Computed values

Q: What does PBEsol, Reuss's bound at 300 K give for Ga3Ni2Li (space group Immm)?
A: The Reuss lower bound on the bulk modulus at T = 300 K from GGA-PBEsol is 111.7 GPa.

Q: What does PBEsol, Reuss's bound at 300 K give for HfSmN2 (space group R-3m)?
A: The Reuss lower bound on the bulk modulus at T = 300 K from GGA-PBEsol is 211 GPa.

Q: What does PBEsol, Reuss's bound at 300 K give for AcK2ClF4 (space group P4/mmm)?
A: The Reuss lower bound on the bulk modulus at T = 300 K from GGA-PBEsol is 26 GPa.

Q: What does PBEsol, Reuss's bound at 300 K give for W3HfN (space group P4/nmm)?
A: The Reuss lower bound on the bulk modulus at T = 300 K from GGA-PBEsol is 295 GPa.

Q: What does PBEsol, Reuss's bound at 300 K give for Th2KSe6 (space group Immm)?
A: The Reuss lower bound on the bulk modulus at T = 300 K from GGA-PBEsol is 32 GPa.

Q: What does PBEsol, Reuss's bound at 300 K give for NbCaN2 (space group R-3m)?
A: The Reuss lower bound on the bulk modulus at T = 300 K from GGA-PBEsol is 196 GPa.

Task: estimate the PBEsol, Reuss's bound at 300 K result for SnGaPd4Ba2 (space group Pmm2).
Answer: Reuss lower bound on the bulk modulus at T = 300 K from GGA-PBEsol 51.4 GPa

Task: estimate the PBEsol, Reuss's bound at 300 K result for SrTa2S4 (space group Imm2).
Answer: Reuss lower bound on the bulk modulus at T = 300 K from GGA-PBEsol 84 GPa

Q: What does PBEsol, Reuss's bound at 300 K give for TaTi4Hf (space group P6/mmm)?
A: The Reuss lower bound on the bulk modulus at T = 300 K from GGA-PBEsol is 129 GPa.

Q: What does PBEsol, Reuss's bound at 300 K give for thiospinel CuIr2S4 (space group Fd-3m)?
A: The Reuss lower bound on the bulk modulus at T = 300 K from GGA-PBEsol is 123.6 GPa.

Task: estimate the PBEsol, Reuss's bound at 300 K result for Co2MgLuB8 (space group Amm2).
Answer: Reuss lower bound on the bulk modulus at T = 300 K from GGA-PBEsol 207.9 GPa

Q: What does PBEsol, Reuss's bound at 300 K give for Al7Ni3 (space group Im-3m)?
A: The Reuss lower bound on the bulk modulus at T = 300 K from GGA-PBEsol is 118 GPa.

In experiments on TaB (Cmcm), the bulk modulus is 302 GPa (compression measurement).
Q: What does PBEsol, Reuss's bound at 300 K give for TaB (tantalum monoboride) (space group Pnma)?
A: The Reuss lower bound on the bulk modulus at T = 300 K from GGA-PBEsol is 294 GPa.

Q: What does PBEsol, Reuss's bound at 300 K give for La2Sr2Sb3 (space group Fdd2)?
A: The Reuss lower bound on the bulk modulus at T = 300 K from GGA-PBEsol is 42.9 GPa.

Task: estimate the PBEsol, Reuss's bound at 300 K result for hexagonal dinickel phosphide.
Answer: Reuss lower bound on the bulk modulus at T = 300 K from GGA-PBEsol 204 GPa

Q: What does PBEsol, Reuss's bound at 300 K give for Ga4MgNa (space group P-6m2)?
A: The Reuss lower bound on the bulk modulus at T = 300 K from GGA-PBEsol is 40 GPa.